DFT results

Formula & Space group & Case & experiment & Method & Remark & Average volume per atom [Å³ per atom] \\
\hline
Sc2InS & P63/mmc & - & - & r2SCAN & - & 21.0 \\
MgZn2S3 & Imm2 & - & - & r2SCAN & - & 20.6 \\
NiPtSn2 & P-3m1 & - & - & SevenNet-0 (machine-learned potential) & - & 19.4 \\
Ca2CdZnSe4 & Pmm2 & - & - & PBEsol & - & 29.6 \\
CoMnAlO4 & Imma & - & - & r²SCAN+U & - & 10.1 \\
Tl2CuNpCl8 & P2/m & - & - & r²SCAN+rVV10 & - & 28.9 \\
9R-BaRuO3 & R-3m & -1.6% uniaxial strain along [0001] & unstrained BaRuO3 (R-3m): volume 13.78 Å³/atom (diffraction) & HSE12s+SOC & - & 13.5 \\
HfWTi2Si4 & Pmm2 & - & - & r2SCAN & - & 15.4 \\
RuGa2 & Fddd & - & - & PBEsol & - & 13.9 \\
BaSrAg2SbAs & C2/m & - & - & PBEsol & doubtful: it relaxed to a cell whose proportions differ from the given one's by over 8% & 27.1 \\
Sc2GeS4 & R-3m & - & - & r²SCAN+D3(BJ) & - & 22.6 \\
Sn3ZnSe4 & Amm2 & - & - & r2SCAN & - & 26.9 \\
Sc2VRu3 & P63/mmc & - & - & r2SCAN & - & 16.0 \\
W2Ru5Co & Amm2 & - & - & PBEsol & - & 13.5 \\
WAl3 & P4/mmm & - & - & HSE06 & - & 15.7 \\
In5BiTe9 & Cm & - & - & r²SCAN+D3(BJ) & - & 32.5 \\
K2CuAs & Cmcm & - & - & B1WC & - & 27.2 \\
La2O2Te & I4/mmm & - & volume 22.26 Å³/atom (diffraction) & revPBE & - & 23.1 \\
ZrNiPt6 & C2/m & - & - & r2SCAN & - & 15.4 \\
PdRhVS4 & Imma & - & - & r2SCAN & - & 17.5 \\
C10H8HgI2N2S2 & C2/c & - & - & r²SCAN+rVV10 & - & 15.3 \\
CaFeOS & P21 & +2.4% biaxial strain in the (100) plane & unstrained CaFeOS (P63mc): volume 17.29 Å³/atom (293 K, diffraction) & HSE06 & - & 18.4 \\
GeTe & Pmma & - & GeTe (Fm-3m): volume 26.81 Å³/atom (diffraction) & r²SCAN+rVV10 & - & 34.4 \\
SrAu2Ge2 & I4/mmm & - & volume 21.05 Å³/atom (diffraction) & WC & - & 21.9 \\